D0a TiCu3
functional: r2SCAN
volume: 12.6 Å³/atom

C24H24Cl6Sb (P-1)
functional: r2SCAN+rVV10
volume: 11.0 Å³/atom

BAl3N2P2 (P3m1)
functional: MS0
volume: 14.3 Å³/atom

C7H4AgNO5 (P2_1/c)
functional: r2SCAN+rVV10
volume: 10.1 Å³/atom

CsLiS (P-6m2)
functional: MACE-MPA-0 (machine-learned potential)
volume: 28.1 Å³/atom

Tl2BaSe2 (R-3m)
functional: HSE06+D3
volume: 32.1 Å³/atom

YCu4Si2 (Cmmm)
functional: r2SCAN
volume: 14.4 Å³/atom

Ti16Sn3WO40 (P1)
functional: r2SCAN
volume: 10.7 Å³/atom

Cu2HfTeSe2 (C2/m)
functional: r2SCAN
volume: 23.1 Å³/atom

BaThZn2Si2 (P-3m1)
functional: r2SCAN
volume: 23.7 Å³/atom

ScCu3Al2 (P6_3/mmc)
functional: r2SCAN
volume: 14.5 Å³/atom

HfNb3Se2 (C2/m)
functional: r2SCAN+rVV10
volume: 19.2 Å³/atom

La2PbHO (I-4m2)
functional: r2SCAN+rVV10
volume: 21.9 Å³/atom

ordered Y3PTe0.5Se1.5 (C2/m)
functional: r2SCAN
volume: 24.6 Å³/atom

CaMgPtO4 (Pnma)
functional: r2SCAN
volume: 11.2 Å³/atom

Cu4Zr2Se3S3 (Cm)
functional: PBEsol
volume: 19.3 Å³/atom

NbNiAu (C2/m)
functional: r2SCAN
volume: 15.1 Å³/atom

Au2Al3 (P-3m1)
functional: EAM (force field)
volume: 19.3 Å³/atom

Hf4ZrC5 (I4/m)
functional: r2SCAN
volume: 12.6 Å³/atom

LaTlInBiSe4 (P2/m)
functional: PET-MAD-S 1.6 (machine-learned potential)
volume: 30.9 Å³/atom

AlLuO3 (R-3c)
functional: PBEsol
volume: 12.6 Å³/atom

ordered Cs2SnCl2I0.5Br1.5 (Amm2)
functional: r2SCAN
volume: 40.8 Å³/atom

CsCdBr3 (P63/mmc)
functional: r2SCAN+rVV10
volume: 33.6 Å³/atom
measured: CsCdBr3 (P63mc): volume = 34.87 Å³/atom (293 K, diffraction)

AgGe7Te16 (I-4)
functional: r2SCAN+rVV10
volume: 31.8 Å³/atom

NaCuPO4 (P21/c)
functional: r2SCAN+U
volume: 10.9 Å³/atom
measured: volume = 10.92 Å³/atom (297 K, diffraction)

Cd2LaZn3 (P6/mmm)
functional: r2SCAN-L
volume: 20.7 Å³/atom

Sr2BiF2 (I4/mmm)
functional: r2SCAN
volume: 23.8 Å³/atom

TaV(PO4)3 (R3c)
functional: r2SCAN+U
volume: 13.6 Å³/atom

ordered Hf0.5Ti0.5Pd3Zn2 (I4/mmm)
functional: HSE06
volume: 15.0 Å³/atom

Ta6NiPt (Pm-3)
functional: MS1
volume: 16.4 Å³/atom

Nb2Cu (P4/nmm)
functional: r2SCAN
volume: 16.1 Å³/atom

LaBiIn2O6 (Pmn2_1)
functional: MACE-MPA-0 (machine-learned potential)
volume: 14.3 Å³/atom